DFT results

r²SCAN with HSE06 band edges run on ZrIr₃ contact on GaN (0001) (remark: this method failed its lab check) finished: n-SBH = 1.52 eV, p-SBH = 1.63 eV
r2SCAN run on rhombohedral Mn₆TeO₁₂ (R3̄, rhombohedral) finished: density = 5.43 g cm⁻³, energy relative to competing phases = 64 meV/atom, energy of cohesion = 4.77 eV atom⁻¹
r2SCAN run on monoclinic Au₆ZnSb (C2/m, monoclinic) finished: magnitude of the Sb quadrupole coupling constant = 84.1 MHz, maximum antimony nuclear quadrupole resonance (NQR) frequency = 24.7 MHz
r²SCAN + SOC run on monoclinic Cu₂SiS₃ (Cc, monoclinic) (remark: The undoped crystal's own electrons and holes change the coefficient by 10 μV/K or more up to 10¹⁹ per cm³ at 900 K, and the second set's often at heavier doping and lower temperature too. Those values hang on the gap, and on giving electrons and holes the same relaxation time. r2SCAN usually makes a gap too narrow. HSE06 gives these bands a gap of 1.75 eV) finished: intrinsic thermopower at 600 K = -271 uV/K, intrinsic thermopower at 900 K = -241 uV/K
r²SCAN+rVV10 run on tetragonal AgIn₅Se₈ (P4̄2m, tetragonal) finished: calculated minimum vertical gap between the valence and conduction bands = 0.72 eV [expt.: band gap = 1.1 eV (polycrystal, UV-vis absorption edge)]
MACE-MPA-0 (machine-learned potential) run on Ni5Au4 (I4/mmm) finished: polycrystalline shear modulus in the Voigt-Reuss-Hill approximation = 51.08 GPa, Young's modulus E in the Hill approximation = 137.8 GPa, elastic stiffness constant C11 = 227.0 GPa, elastic stiffness constant C12 = 95.47 GPa, elastic stiffness constant C13 = 129.6 GPa, elastic stiffness constant C33 = 201.0 GPa
r²SCAN+rVV10 run on CdBeTe2 (Pna21) finished: modulus of elasticity in shear = 23.9 GPa, tensile modulus = 61.9 GPa, Poisson's coefficient ν = 0.30, density = 5.63 g cm⁻³, bulk modulus under hydrostatic loading = 50.6 GPa, AU = 0.23
SCAN run on orthorhombic HfMnSi (Pnma, orthorhombic) finished: mean atomic volume = 15.4 A^3/atom
r²SCAN+U+rVV10 run on triclinic RbK₂TiBr₆ (P1, triclinic) finished: number of electrons in occupied 4p states per Rb atom = 6.0, rubidium 4p band centre (filled states only, valence band top at zero) = -10.12 eV, number of electrons in occupied 3p states per K atom = 6.0, potassium 3p band centre (filled states only, valence band top at zero) = -12.95 eV, number of electrons in occupied 3d states per Ti atom = 2.4, titanium 3d band centre (filled states only, valence band top at zero) = -2.04 eV
HSE06 run on trigonal Ba₃Pt₂ScO₉ (P3̄m1, trigonal) finished: maximum absolute local magnetic moment on Pt (atomic-sphere integration) = 0.17 Bohr magnetons, maximum absolute local magnetic moment on O (atomic-sphere integration) = 0.11 Bohr magnetons
r2SCAN run on monoclinic LaAc(BO₃)₂ (C2/c, monoclinic) finished: electric field gradient Vzz at La = -7.93 ×10²¹ V/m², asymmetry parameter of the electric field gradient at La = 0.53, magnitude of the La quadrupole coupling constant = 39.5 MHz, maximum lanthanum nuclear quadrupole resonance (NQR) frequency = 8.22 MHz, electric field gradient Vzz at Ac = 16.0 ×10²¹ V/m², asymmetry parameter of the electric field gradient at Ac = 0.84
PBEsol run on monoclinic K₂TlInO₄ (P2/m, monoclinic) (remark: doubtful) finished: harmonic average of the effective mass of holes over crystal directions = 1.333 mₑ
r2SCAN run on La2ScRh4Si3 (P-4m2) finished: mean Bader basin volume V_Bader of La = 20.6 Å3, mean Bader basin volume V_Bader of Sc = 10.8 Å3, mean Bader basin volume V_Bader of Rh = 21.1 Å3, mean Bader basin volume V_Bader of Si = 15.7 Å3
HSE06 run on Bi3O4Br (P4/mmm) finished: E_form = -1.18 eV atom⁻¹
r2SCAN run on trigonal Lu₂O₂S (P3̄m1, trigonal), for T = 600 K finished: 50% thermal conductivity accumulation frequency = 69 cm-1, 90% thermal conductivity accumulation frequency = 155 cm-1
r2SCAN run on hexagonal Y₆FeSn₂ (P6̄2m, hexagonal) finished: calculated band-gap energy = 0.00 eV
r²SCAN + SOC run on tetragonal V₂CrRh (P4/mmm, tetragonal) finished: orbital moment per V atom (M ∥ c) = -0.006 Bohr magnetons, orbital moment per Rh atom (M ∥ c) = -0.012 Bohr magnetons, mL(V) with spins along the a direction = -0.007 Bohr magnetons, mL(Cr) with spins along the a direction = -0.004 Bohr magnetons, mL(Rh) with spins along the a direction = -0.010 Bohr magnetons
r2SCAN run on orthorhombic LiInZrSe₃ (Cmcm, orthorhombic) finished: magnitude of the In quadrupole coupling constant = 70.5 MHz, maximum indium nuclear quadrupole resonance (NQR) frequency = 11.6 MHz, electric field gradient Vzz at Zr = 6.87 ×10²¹ V/m², asymmetry parameter of the electric field gradient at Zr = 0.18, magnitude of the Zr quadrupole coupling constant = 29.2 MHz, maximum zirconium nuclear quadrupole resonance (NQR) frequency = 8.72 MHz
r2SCAN run on Nb2CuSb3 (P-4m2) finished: bulk modulus B = 129 GPa
PBEsol run on orthorhombic MoAl₂Cu (Pmmm, orthorhombic) finished: lowest zone-center optical phonon frequency (negative if imaginary) = 123.4 cm-1
r2SCAN run on rhombohedral HgCd₂O₃ (R3̄m, rhombohedral) finished: mean atomic volume = 15.1 A^3/atom
r2SCAN run on hexagonal CaPd₃Al₂ (P6/mmm, hexagonal) finished: mean Bader basin volume V_Bader of Ca = 14.3 Å3, mean Bader basin volume V_Bader of Pd = 25.1 Å3, mean Bader basin volume V_Bader of Al = 8.4 Å3
r2SCAN run on monoclinic Mg₃PtO₂(BO₃)₂ (C2/m, monoclinic) finished: upper limit of the phonon spectrum = 1549 cm-1, highest LO phonon frequency at Γ = 1501 cm-1, phonon band centre = 512 cm-1, Debye temperature from the mean phonon frequency = 983 K, largest gap in the phonon spectrum = 169 cm-1, vibrational zero-point energy = 95.3 meV/atom
r²SCAN+rVV10 run on Ba2SnTe2S2 (P21/m), (100) surface, ending in Te over Te and Sn finished: direction-averaged surface stress (tensile positive) = 0.0 N/m